Computed values

r²SCAN+rVV10 predicts that C7H7NO3S in P-1 has an electron occupation of the 2p subshell per nitrogen atom of 1.8, a mean energy of the filled nitrogen 2p states measured from the valence band edge of -8.29 eV, an electron occupation of the 3p subshell per sulfur atom of 2.7 and a mean energy of the filled sulfur 3p states measured from the valence band edge of -4.70 eV.
r2SCAN predicts that Ti₅Zn₃ in P4/mmm, #123 has an optical dielectric constant (real part, 633 nm) of -1.4 and an ε″(633 nm) of 27.
r2SCAN gives HfMnP in P-62m a net magnetization of 0.0 μB per atom. As measured, HfMnP (orthorhombic TiNiSi-type, Pnma) has a saturation moment per atom of 0.6667 μB (2 K, magnetometry).
HSE06 predicts that Rb₂Na₂CeSe₄ in C2/m, #12 has a theoretical band gap of 1.7 eV.
HSE06 gives NaNiIrO₄ in Imma, #74 a theoretical band gap of 1.0 eV.
r²SCAN+rVV10 gives Cd₄BeTe₅ in I4̄, #82 (300 K) an a-axis lattice thermal conductivity of a single 100 nm grain of 1.6 W/m-K, a phonon thermal conductivity in the b direction inside one 100 nm grain of 1.6 W/m-K and an intragranular κ_lat along the c axis (grain size 100 nm) of 1.4 W/m-K.
r2SCAN gives MgZnHg₄Se₄Te₂ in Cm, #8 a softest optical mode frequency at q = 0 (negative if unstable) of 20.29 cm⁻¹.
r²SCAN+rVV10 predicts that HgIn2Se4 in I-4 has a volume per atom of 29 Å³/atom. In experiments on HgIn2Se4 (I-4), the volume is 28.00 Å³/atom (diffraction).
r²SCAN+rVV10 and r²SCAN predicts that Sb₂S₃ in P2₁/c, #14 has an electron Fröhlich coupling constant of 1.04, a stabilisation energy of the electron polaron of 32 meV, an electron polaron effective mass of 0.90 mₑ, a valence-band Fröhlich constant of 1.14, an E_bind of the hole polaron of 35 meV and a polaron mass for holes of 1.1 mₑ.
a hydrogen-like model (on r²SCAN+rVV10's band mass) predicts that the point defect Ge_{Sb} in Sb₄Te₃Se₃ in Cm, #8 (remark: a hydrogen-like estimate) has an acceptor transition level of the defect above the valence band maximum (HSE06) of 0.00 eV and a deepest defect level from the nearest band edge (HSE06) of 0.00 eV.
r2SCAN gives HfTiCu₄Al₂ in P4/mmm, #123 a bulk modulus B_0 of 148 GPa.
PET-MAD-S 1.6 (machine-learned potential) predicts that Ta₆C₃N in R3, #146 has an elastic stiffness constant C44 of 120.1 GPa, a Poisson's ratio (Hill) of 0.307, a longitudinal sound velocity v_l (polycrystalline) of 5.010 km/s, a transverse sound velocity v_t of the polycrystalline aggregate of 2.643 km/s and a θ_D from the mean sound velocity of 377.1 K.
AM05 gives SrRuO₄F in C2/m, #12 (constrained to the CaRuO₄F lattice) a DOS within ~0.4 eV of E_F of 0.509 states/eV per atom, a degree of spin polarisation around E_F of 44.18 % and a max. atomic spin moment m_s of 0.507 Bohr magnetons.
r²SCAN+rVV10 and HSE06 gives Cs₂NiP₂S₆ in P2₁/c, #14 a maximum polar-mode LO frequency ω_LO of 653 cm⁻¹.
r²SCAN+rVV10 predicts that ScSBr in Pmmn, #59 has an average Bader volume of Sc of 10.1 Å^3, an average Bader volume of S of 28.8 Å^3 and an average Bader volume of Br of 37.1 Å^3.
r2SCAN gives LaSnSbO₆ in P312, #149 (remark: signs depend on the cell's orientation) a bare electronic contribution to r22 of 0.07 pm/V and a bare electronic contribution to r41 of 0.00 pm/V.
r2SCAN predicts that the (001) surface of Y2Mn2B2C in C2/m (ending in Y over B) has an isotropic surface stress f (tensile positive) of 0.8 N/m.
r²SCAN with HSE06 band edges gives interstitial Al in Al4B6O15 in R3 (remark: further charges may be stable) a charge-state transition level (2−/3−) referenced to the VBM of 7.20 eV and a charge-state transition level (2−/3−) under the CBM of 0.56 eV.
HSE06 gives cubic ZrO₂ in Fm3̄m, #225 a theoretical E_g (direct) of 5.38 eV. In the lab, ZrO2 (monoclinic, P21/c) shows a smallest direct gap of 5.3 eV (electron energy loss spectroscopy).
r2SCAN gives Zr₄GaC₂ in Cmcm, #63 a bulk modulus B_0 of 159 GPa.
r²SCAN+rVV10 gives Ti3CBi in Pm-3m (remark: the magnetic order is undecided) a net magnetization of 0.5 μB per atom.
r2SCAN gives NbRhZn in P6̄2m, #189 a density of states at the Fermi level of 0.82 per eV per atom.
r²SCAN+rVV10 gives B₅₅C₂₄H₁₄N₇ glass (2.151 g/cc) (remark: a learned potential made the glass) a tensile modulus of 237.117 GPa, a mean coordination number ⟨r⟩ of 4.395, a mean nearest-neighbour bond distance of 1.670 Å, an energy of formation from the elements of 0.092 eV atom⁻¹ and a pressure of -1.082 GPa.
r2SCAN predicts that Zr₂O in Pnnm, #58 has a heat of formation of -2.0 eV atom⁻¹.